SevenNet-l3i5 (machine-learned potential) run on SrZrO2S (P4mm) finished: bulk modulus = 91 GPa
DFT (r2SCAN) run on AgTiTa6S14 (P63/m) finished: bulk modulus = 47 GPa
r²SCAN+U run on La2W3O12 (C2/c, #15) finished: bulk modulus = 63 GPa [experiment: bulk modulus 63.4 GPa (powder, diamond-anvil-cell XRD to 6 GPa)]
DFT (r2SCAN) run on CaTiPt2Zn (I-4m2, #119) finished: bulk modulus = 113 GPa
r²SCAN+U run on SrAgNiF6 (P2_1/c, #14) finished: bulk modulus = 69 GPa
DFT (r2SCAN) run on Cs2ScRuO6 (Fm-3m, #225) finished: bulk modulus = 131 GPa
DFT (r2SCAN) run on Sc2Ir5SnSi2 (P4/mbm, #127) finished: bulk modulus = 216 GPa
DFT (r2SCAN) run on Li2CdGeO4 (Pmn21) finished: bulk modulus = 83 GPa
DFT (r2SCAN) run on HfTa3C4 (Pm-3m, #221) finished: bulk modulus = 316 GPa
PET-MAD-S 1.6 (machine-learned potential) run on TaMo3C4 (Pm-3m, #221) finished: bulk modulus = 298 GPa
PET-OMAD-S (machine-learned potential) run on TaIrSi (F-43m) finished: bulk modulus = 188 GPa
DFT (r2SCAN) run on YScV2Ge2 (I4mm, #107) finished: bulk modulus = 90 GPa